DFT results

Task: estimate the PBEsol+U result for Mg5ZnSe2Te4 (space group P3m1).
Answer: volume 29.8 Å³/atom

Q: What does r²SCAN with HSE06 band edges give for substitutional phosphorus on the nitrogen site in β-Si3N4 (space group P63/m) (6h position, fractional coordinates 0.33, 0.3, 0.25, optimal growth conditions for forming this defect) (remark: further charges may be stable)?
A: The formation energy with Fermi level at valence band top (charge -2) is 13.28 eV.

Q: What does DFT-r2SCAN give for GdTaO4 (space group P2/c) (remark: without LO-TO splitting)?
A: The highest zone-center phonon is 808 cm-1.

Task: estimate the r²SCAN+U result for Sr2NiO4 (space group Fd-3m).
Answer: volume 15.3 Å³/atom

Q: What does r²SCAN + spin-orbit coupling give for electrons as charge carriers in Na3PaF8 (space group I4/mmm) (remark: The electrons are so heavy that they may hop rather than move in bands, which the calculation assumes)?
A: The highest power factor over relaxation time (300 K) is 1.1 ×10¹⁰ W/(m K² s), the highest power factor over relaxation time (600 K) is 0.60 ×10¹⁰ W/(m K² s) and the highest power factor over relaxation time (900 K) is 0.41 ×10¹⁰ W/(m K² s).

Q: What does RPA+ on r²SCAN's orbitals give for Ca_i migration in zinc-blende ZnSe (2+ charge state) (remark: this method missed its lab check)?
A: The migration barrier (in all three dimensions) is 1.17 eV.

Task: estimate the r²SCAN+rVV10 result for As2O5 (space group P21/c).
Answer: formation energy -1.21 eV/atom
In experiments on As2O5 (P212121), the formation enthalpy is -921 kJ/mol (298 K).

Task: estimate the DFT-r2SCAN result for Th(BH4)3 (space group Fm-3c).
Answer: interband ε2 (3 eV) 0.70 and interband ε2 (5 eV) 0.10

Q: What does DFT-r2SCAN give for a dilute Bi solute in Cu3Sn (space group P63/mmc) (remark: it replaces Sn; with a chemical potential of 0.0 eV for the replaced atom)?
A: The heat of solution from its element is 0.86 eV.

Task: estimate the DFT-r2SCAN result for CaMgCu2 (space group R-3m).
Answer: mean Bader charge (Ca) 1.36 e, mean Bader charge (Mg) 1.41 e and mean Bader charge (Cu) -1.38 e

Task: estimate the HSE06 + spin-orbit coupling result for Lu2CCl2 (space group R-3m).
Answer: undoped Seebeck coefficient with scattering by density of states (900 K) -934 μV/K

Task: estimate the r²SCAN + spin-orbit coupling result for electrons in half-Heusler ScPdSb (space group F-43m) (remark: The undoped crystal's own electrons and holes change the coefficient by 10 μV/K or more up to 10¹⁸ per cm³ at 300 K, up to 10¹⁹ at 600 K and up to 10²⁰ at 900 K, and the second set's often at heavier doping and lower temperature too. Those values, of which some even have their sign reversed, hang on the gap, and on giving electrons and holes the same relaxation time. HSE06 gives these bands a gap of 0.40 eV).
Answer: Seebeck coefficient at 300 K (doping 1e+18 per cm³) -515 μV/K, Seebeck coefficient at 300 K (doping 1e+19 per cm³) -415 μV/K, Seebeck coefficient at 300 K (doping 1e+20 per cm³) -222 μV/K and Seebeck coefficient at 300 K (doping 1e+21 per cm³) -67 μV/K

Q: What does r²SCAN+rVV10 give for orthorhombic Bi2S3(100) on top of tetragonal CuGaSe2(110)?
A: The work of separation is 0.375 J/m², the shortest distance across is 2.29 Å and the interface dipole is -0.711 eV.

Q: What does PET-OMat-S (machine-learned potential) give for D023 TiAl3?
A: The volume is 15.8 Å³/atom.

Q: What does DFT-r2SCAN give for NP-LaPtSn?
A: The formation energy is -1.15 eV/atom.

Task: estimate the DFT-PBEsol result for GaNbN2 (space group P63/mmc).
Answer: computed band gap 0.22 eV

Task: estimate the DFT-r2SCAN result for Nd2Mn3Cu9As7 (space group P-6).
Answer: nearest neighbours (Cu–As) 2.44 Å, nearest neighbours (Mn–As) 2.60 Å and nearest neighbours (Nd–As) 3.03 Å

Task: estimate the PET-OMAD-S (machine-learned potential) result for InGa3PNSb2 (space group Pmm2).
Answer: elastic Debye temperature 241.8 K

Task: estimate the r²SCAN+U result for Mg30ZnVO32 (space group P4/mmm).
Answer: other spins edge below the valence band top 2.86 eV and other spins edge above the conduction band bottom 0.04 eV

Q: What does DFT-r2SCAN give for Ca3Ni2Al2 (space group Pbcm)?
A: The volume is 21.8 Å³/atom.

Q: What does DFT-r2SCAN give for V3Te (space group Pm-3n)?
A: The states at the Fermi level per eV per atom of its element (V 3d) is 0.76, the states at the Fermi level per eV per atom of its element (Te 5s) is 0.004 and the states at the Fermi level per eV per atom of its element (Te 5p) is 0.048.

Task: estimate the HSE06+D3(BJ) result for Hf3TaS6Te2 (space group C2/m).
Answer: volume 22.2 Å³/atom

Task: estimate the DFT-r2SCAN result for orthorhombic PtSi (space group Pnma).
Answer: volume 15.1 Å³/atom
In experiments on PtSi (Pnma), the volume is 14.79 Å³/atom (diffraction).

Q: What does r²SCAN+rVV10 give for ZnSiAsP (space group I212121)?
A: The magnetic moment is 0.00 μB/atom.